Formula	Symmetry	Case	experiment	Theory	Remark	Result
Rb3CuCd2F9	C2/m	-	-	r2SCAN+U	-	calculated min. direct gap 2.53 eV
tetragonal IrTaO4	I4_1md, No. 109	-	-	DFT-r2SCAN	-	energy spacing of the two uppermost valence bands 0.64 eV
CdAg3	Pnma	-	-	DFT-PBEsol	-	formation enthalpy -0.05 eV/atom
orthorhombic RbAgZnTe2	Cmme, No. 67	-	-	r2SCAN+rVV10	-	shortest Ag–Te distance 2.63 Å; shortest Zn–Te distance 2.69 Å; shortest Rb–Te distance 3.75 Å
Ho3Mn3Ga2Si	P-62m	-	-	DFT-r2SCAN	without LO-TO splitting	highest phonon wavenumber at q = 0 (without LO–TO splitting) 302 cm⁻¹
orthorhombic V5Ir	Cmmm, No. 65	(100)-plane biaxial strain: +3%, cell clamped out of plane	-	TM	-	N(E) within ~0.2 eV of EF 0.898 states/eV per atom
orthorhombic CTe2	Pbcn, No. 60	-0.8% (001) biaxial strain	-	HSE06+D3	doubtful	me* 0.72 m₀
Hf3Pd2CuZn3	P-62m	-	-	DFT-r2SCAN	-	bulk modulus B0 145 GPa
triclinic BaTi10O20	P-1, No. 2	-	-	r2SCAN+U	-	mean atoms-in-molecules (AIM) charge on Ba 1.73 e; mean atoms-in-molecules (AIM) charge on Ti 2.33 e; mean atoms-in-molecules (AIM) charge on O -1.25 e
tetragonal BaAu2Se2(001) surface	I4_1/amd, No. 141	terminated by Se over a half layer of Ba and 2 Au	-	r2SCAN+rVV10	-	surface formation energy 0.64 J/m2
Li2SrTa2O7	Cmcm	-	optical gap 3.9 eV (roughly, at an unstated temperature, by diffuse reflectance, on a powder)	DFT-HSE06	-	calculated min. direct gap 3.85 eV; calculated band gap with SOC 3.84 eV
tetragonal YAuAl3	I4mm, No. 107	-	-	DFT-r2SCAN	-	phonon cutoff energy 48 meV
monoclinic Y4PtSeS2	P2/m, No. 10	-	-	DFT-r2SCAN	-	modulus of elasticity in shear 43.5 GPa; Young modulus 110 GPa; lateral contraction ratio ν 0.27; ρ_calc 6.30 g/cc; bulk modulus 79.8 GPa; A^U 0.80
rhombohedral Cd5Zn2S6Se	R3m, No. 160	-1% uniaxial deformation along [0001]	-	PET-OMAD-S (machine-learned potential)	-	strain energy per atom 0.541 meV atom⁻¹; tension-positive uniaxial stress -0.750 GPa
Y3Rh2Ag	P4/mmm	+1.5% biaxial strain in the (001) plane	-	DFT-PBEsol	-	lattice strain Δd/d0 of the (001) planes -1.959 %
monoclinic C12H8CdN4O2	P2_1/c, No. 14	-	-	r2SCAN+rVV10	-	elastic stiffness constant C11 70.3 GPa; elastic stiffness constant C12 16.2 GPa; elastic stiffness constant C13 24.0 GPa; elastic stiffness constant C22 31.6 GPa; elastic stiffness constant C23 21.7 GPa; elastic stiffness constant C33 26.2 GPa
rhombohedral SrCu4P2	R-3m, No. 166	-	-	DFT-PBEsol	-	min. optical phonon freq. at Γ (imag. as negative) 83.91 cm⁻¹
tetragonal Sr4CuAuAs2	P4/mmm, No. 123	-	-	MACE-MPA-0 (machine-learned potential)	-	bulk modulus B0 34 GPa
monoclinic BaTeF6	P2_1, No. 4	-	-	r2SCAN+rVV10	-	total magnetic moment per atom 0.00 Bohr magnetons per atom
Co3CuN	Pm-3m	(111) surface, ending in half a plane of N over Co3Cu	-	DFT-r2SCAN	-	mean of the two principal surface stresses (tension positive) 1.9 N/m
monoclinic LaY3S6	P2_1/m, No. 11	holes	-	HSE06+SOC	-	thermopower at 600 K for a doping level of 1e+18 cm⁻³ 550 μV/K; thermopower at 600 K for a doping level of 1e+19 cm⁻³ 353 μV/K; thermopower at 600 K for a doping level of 1e+20 cm⁻³ 165 μV/K; thermopower at 600 K for a doping level of 1e+21 cm⁻³ 22 μV/K
η′-Cu6Sn5(100) on cubic BaNbO3(110)	-	-	-	r2SCAN+rVV10	-	ideal work of separation (W_sep) 1.10 J/m2; shortest distance across the interface 1.98 Å; interfacial contact potential 1.53 eV
tetragonal CsCaIBr2	I4/mcm, No. 140	-	-	r2SCAN+rVV10	-	E above hull 4 meV atom⁻¹; crystal binding energy relative to isolated atoms 3.60 eV/atom; ρ_calc 3.98 g/cc; heat of formation with spin-orbit effects included -2.111 eV/atom
hexagonal La6RhAl2	P-62m, No. 189	-	-	DFT-r2SCAN	-	modulus of elasticity in shear 17.1 GPa; Young modulus 44.3 GPa; lateral contraction ratio ν 0.29; ρ_calc 6.06 g/cc; bulk modulus 35.6 GPa; A^U 0.19